Computed values

Cs3S4V (Pnma, No. 62) by r2SCAN+rVV10 => bulk modulus 20 GPa
ordered Mg0.4Zn0.6Se0.6Te0.4 (R3m, No. 160) by MACE-MPA-0+D3(BJ) (machine-learned potential) => bulk modulus 50 GPa
IrNb (Pmma, No. 51) by DFT-r2SCAN => bulk modulus 272 GPa [measured: IrNb (CuAu type, P4/mmm): bulk modulus 301 GPa]
Mg2O4Ti (P2/c, No. 13) by DFT-r2SCAN => bulk modulus 159 GPa [measured: Mg2O4Ti (cubic inverse spinel, Fd-3m): bulk modulus 166 GPa (powder, 300 K, high-pressure XRD)]